DFT results

At the DFT-LDA level, tetragonal CoNi4 in I4/m (sheared by +4.5% between the [110] and [001] axes) shows an electronic DOS in a window of about ±0.2 eV centered on the Fermi energy of 1.273 states/eV per atom, a degree of spin polarisation around E_F of -72.98 %, a largest atomic spin magnetic moment of 1.662 μ_B, an energy relative to the unstrained structure of 10.92 meV atom⁻¹ and a shear stress of 7.779 GPa. According to r2SCAN meta-GGA, cubic V2MoCr in Fm-3m (uniaxial strain ε = +0.75% along [110]) has an electronic DOS in a window of about ±0.2 eV centered on the Fermi energy of 0.843 states/eV per atom and a Fermi velocity averaged over the Fermi surface of 5.078 10⁵ m/s. At the r2SCAN meta-GGA level, tetragonal CaAuZn2Ga in I4mm (cell parameters taken from SrAuZn2Ga) shows an electronic DOS in a window of about ±0.2 eV centered on the Fermi energy of 0.447 states/eV per atom. At the DFT-LDA level, L12 TiCo3 in Pm-3m ((110)-plane biaxial strain: +3%, cell clamped out of plane) shows an electronic DOS in a window of about ±0.2 eV centered on the Fermi energy of 1.466 states/eV per atom, a Fermi velocity averaged over the Fermi surface of 2.282 10⁵ m/s, a degree of spin polarisation around E_F of -12.10 % and a largest atomic spin magnetic moment of 0.156 μ_B. At the GGA-PBEsol level, tetragonal Pd5Pt in P4/mmm shows an electronic DOS in a window of about ±0.2 eV centered on the Fermi energy of 2.075 states/eV per atom. According to BEEF-vdW, the (100) tetragonal Au3InSb2 surface in I4/mmm (5.9 Å thick film) (remark: doubtful) has an electronic DOS in a window of about ±0.2 eV centered on the Fermi energy of 0.547 states/eV per atom. At the HSE06 hybrid DFT level, Zr2ZnN in R-3m shows an electronic DOS in a window of about ±0.2 eV centered on the Fermi energy of 0.369 states/eV per atom, a Fermi velocity averaged over the Fermi surface of 4.849 10⁵ m/s, a G_VRH of 81.94 GPa, a Young's modulus (Voigt–Reuss–Hill average) of 203.9 GPa, an elastic stiffness coefficient c11 of 288.6 GPa and an elastic stiffness coefficient c12 of 66.73 GPa. According to DFT-LDA, a two-dimensional structure of Mn2Ga2Se5 (2L, θ = 0°, Se aligned over a deeper Se atom) has an electronic DOS in a window of about ±0.2 eV centered on the Fermi energy of 0.286 states/eV per atom and a largest atomic spin magnetic moment of 4.071 μ_B. At the SOGGA level, cubic Nb6AlGa in Pm-3 shows an electronic DOS in a window of about ±0.2 eV centered on the Fermi energy of 1.388 states/eV per atom. According to r2SCAN meta-GGA, the (110) surface of VCrIrSi in F-43m (8.2 Å film) (remark: doubtful) has an electronic DOS in a window of about ±0.2 eV centered on the Fermi energy of 0.650 states/eV per atom, a degree of spin polarisation around E_F of -49.89 % and a largest atomic spin magnetic moment of 3.142 μ_B. According to DFT-LDA, orthorhombic CaCd2O3 in Cmmm has an electronic DOS in a window of about ±0.2 eV centered on the Fermi energy of 0.131 states/eV per atom. According to r2SCAN meta-GGA, cubic HgTl in Pm-3m has an electronic DOS in a window of about ±0.2 eV centered on the Fermi energy of 0.515 states/eV per atom and a Fermi velocity averaged over the Fermi surface of 11.20 10⁵ m/s. At the GGA-PBEsol level, rhombohedral Pd3Si2 in R-3m (ε_biax = +2.4% in the (0001) plane) shows an electronic DOS in a window of about ±0.2 eV centered on the Fermi energy of 0.503 states/eV per atom and a mean in-plane stress (negative in compression) of 5.117 GPa. According to LAK, alpha-tin in Fd-3m (ε_biax = -1% in the (110) plane) has an electronic DOS in a window of about ±0.2 eV centered on the Fermi energy of 0.033 states/eV per atom, an energy relative to the unstrained structure of 1.926 meV atom⁻¹ and a mean in-plane stress (negative in compression) of -0.821 GPa. According to GGA-PBEsol, hexagonal Nb4Au3 in P6/mmm has an electronic DOS in a window of about ±0.2 eV centered on the Fermi energy of 0.947 states/eV per atom, a G_VRH of 74.35 GPa, a Young's modulus (Voigt–Reuss–Hill average) of 198.6 GPa, an elastic stiffness coefficient c11 of 296.8 GPa, an elastic stiffness coefficient c12 of 188.7 GPa and an elastic stiffness coefficient c13 of 118.9 GPa. At the GGA-PBEsol level, trigonal RuAgCo in P3m1 (cell parameters taken from RuIrCo) shows an electronic DOS in a window of about ±0.2 eV centered on the Fermi energy of 0.904 states/eV per atom, a degree of spin polarisation around E_F of -26.41 % and a largest atomic spin magnetic moment of 1.662 μ_B. At the mBEEF level, rhombohedral HfMoC2 in R3m shows an electronic DOS in a window of about ±0.2 eV centered on the Fermi energy of 0.053 states/eV per atom. According to r2SCAN+rVV10, rhombohedral VSn2S6 in R-3 has an electronic DOS in a window of about ±0.2 eV centered on the Fermi energy of 0.360 states/eV per atom. According to r2SCAN meta-GGA, trigonal Nb2MoSe4Te2 in P3m1 has an electronic DOS in a window of about ±0.2 eV centered on the Fermi energy of 0.347 states/eV per atom, a degree of spin polarisation around E_F of -48.04 % and a largest atomic spin magnetic moment of 0.612 μ_B. At the GGA-PBEsol level, δ′-Ti2N in I41/amd (-2% biaxial strain in the (100) plane) shows an electronic DOS in a window of about ±0.2 eV centered on the Fermi energy of 0.437 states/eV per atom, an energy relative to the unstrained structure of 12.73 meV atom⁻¹ and a mean in-plane stress (negative in compression) of -8.451 GPa. At the rVV10 level, rhombohedral Hg2SeTe in R3m shows an electronic DOS in a window of about ±0.2 eV centered on the Fermi energy of 0.537 states/eV per atom and a Fermi velocity averaged over the Fermi surface of 4.429 10⁵ m/s. According to WC, trigonal Ge5C in P3m1 has an electronic DOS in a window of about ±0.2 eV centered on the Fermi energy of 0.086 states/eV per atom. At the HSE06 hybrid DFT level, the (110) cubic GdHg surface in Pm-3m (7.8 Å thick film) shows an electronic DOS in a window of about ±0.2 eV centered on the Fermi energy of 0.639 states/eV per atom, a degree of spin polarisation around E_F of 13.10 % and a largest atomic spin magnetic moment of 7.434 μ_B. According to HSE06 hybrid DFT, Mn3Si in Pm-3n (on the lattice of Mo3Si) has an electronic DOS in a window of about ±0.2 eV centered on the Fermi energy of 0.410 states/eV per atom, a degree of spin polarisation around E_F of -58.09 % and a largest atomic spin magnetic moment of 3.928 μ_B. In experiments on Mn3Si (Fm-3m), the ordered moment is 1.72 μB (for Mn, the larger of two Mn sites' moments, at a low temperature, by neutron diffraction, on a single crystal).